{"formula": "BaZnS₂", "sg": "Pnma", "xc": "r2SCAN+rVV10", "volume per atom [Å^3/atom]": 24.4}
{"formula": "CoPt₂IrTe₆", "sg": "P3̄m1", "xc": "r2SCAN+rVV10", "volume per atom [Å^3/atom]": 23.4}
{"formula": "Ca₄Ag₂In", "sg": "P6₃/mmc", "xc": "r2SCAN", "volume per atom [Å^3/atom]": 28.4}
{"formula": "ScAgS2", "sg": "P-421m", "xc": "HSE06", "volume per atom [Å^3/atom]": 19.4}
{"formula": "FeCoNi6", "sg": "Cmcm", "xc": "MEAM (force field)", "volume per atom [Å^3/atom]": 11.1}
{"formula": "H2Br3", "sg": "Fdd2", "xc": "LDA", "volume per atom [Å^3/atom]": 20.5}
{"formula": "CoIn₂Se₄", "sg": "I4̄2m", "xc": "r2SCAN+rVV10", "volume per atom [Å^3/atom]": 26.7}
{"formula": "ordered BeGe₀.₅Si₀.₅P₂", "sg": "I4̄", "xc": "r2SCAN", "volume per atom [Å^3/atom]": 17.1}
{"formula": "YP₅O₁₄", "sg": "P1", "measured": "YP5O14 (Pnma): volume 12.38 Å³/atom (296 K, diffraction)", "xc": "r2SCAN", "volume per atom [Å^3/atom]": 12.7}
{"formula": "Hf₂ZrMn₉", "sg": "R3̄m", "xc": "r2SCAN", "volume per atom [Å^3/atom]": 15.6}
{"formula": "FePd₆Au₃", "sg": "P2₁/m", "xc": "r2SCAN", "volume per atom [Å^3/atom]": 15.5}
{"formula": "Sr10N4SeS3", "sg": "P1", "xc": "PET-OMAD-S (machine-learned potential)", "volume per atom [Å^3/atom]": 24.8}
{"formula": "Mg₃V₂O₈", "sg": "Cmce", "case": "biaxially strained by +0.5% in the (001) plane", "xc": "GAM", "volume per atom [Å^3/atom]": 11.5}
{"formula": "Bi₃IrO₇", "sg": "Cmcm", "xc": "r2SCAN", "volume per atom [Å^3/atom]": 14.0}
{"formula": "dittmarite-type KMgPO₄·H₂O", "measured": "volume 10.95 Å³/atom (224 K, diffraction)", "xc": "r2SCAN", "volume per atom [Å^3/atom]": 10.9}
{"formula": "Cd5Al4S11", "sg": "C2", "xc": "r2SCAN+rVV10", "volume per atom [Å^3/atom]": 22.9}
{"formula": "TiRu₃C", "sg": "Pm3̄m", "xc": "optB86b-vdW", "volume per atom [Å^3/atom]": 12.8}
{"formula": "AlRhCl₆", "sg": "C2", "xc": "r2SCAN+rVV10", "volume per atom [Å^3/atom]": 21.9}
{"formula": "Sr₃TaN₃", "sg": "Cmcm", "xc": "SevenNet-0+D3(BJ) (machine-learned potential)", "volume per atom [Å^3/atom]": 19.4}
{"formula": "AlB2-type YB2", "sg": "P6/mmm", "measured": "volume 11.98 Å³/atom (diffraction)", "xc": "r2SCAN", "volume per atom [Å^3/atom]": 12.2}
{"formula": "Ca3In3Al", "sg": "C2/m", "xc": "r2SCAN", "volume per atom [Å^3/atom]": 28.5}
{"formula": "KSbI4", "sg": "C2/m", "xc": "rev-vdW-DF2", "volume per atom [Å^3/atom]": 42.6}
{"formula": "Zn3P2O8", "sg": "P-1", "case": "-2.25% uniaxial strain along [010]", "measured": "unstrained Zn3P2O8 (C2/c): volume 12.80 Å³/atom (diffraction)", "xc": "r2SCAN+D4", "volume per atom [Å^3/atom]": 10.9}
{"formula": "Ti₃Nb₃Sb₂", "sg": "R32", "xc": "r2SCAN+rVV10", "volume per atom [Å^3/atom]": 17.8}
{"formula": "Au₄Si", "sg": "I4̄2m", "xc": "r2SCAN", "volume per atom [Å^3/atom]": 18.0}
{"formula": "PtCrSbO₆", "sg": "P4₂nm", "xc": "r2SCAN+U", "volume per atom [Å^3/atom]": 10.8}
{"formula": "TbNi4As2", "sg": "P42/mnm", "xc": "r2SCAN", "volume per atom [Å^3/atom]": 13.9}
{"formula": "In₂Ga₁₇", "sg": "R3̄m", "xc": "r2SCAN", "volume per atom [Å^3/atom]": 19.4}
{"formula": "ordered Cd₀.₇₅Hg₀.₂₅S", "sg": "Amm2", "case": "biaxially strained by +0.75% in the (010) plane", "xc": "HSE06", "volume per atom [Å^3/atom]": 27.2}
{"formula": "FeCo2Ir", "sg": "Fm-3m", "xc": "r2SCAN", "volume per atom [Å^3/atom]": 12.4}
{"formula": "BaCuTeF", "sg": "P4/nmm", "xc": "rVV10", "volume per atom [Å^3/atom]": 23.5}
{"formula": "YCuZn₅", "sg": "P4/mmm", "xc": "PET-OMat-S (machine-learned potential)", "volume per atom [Å^3/atom]": 17.8}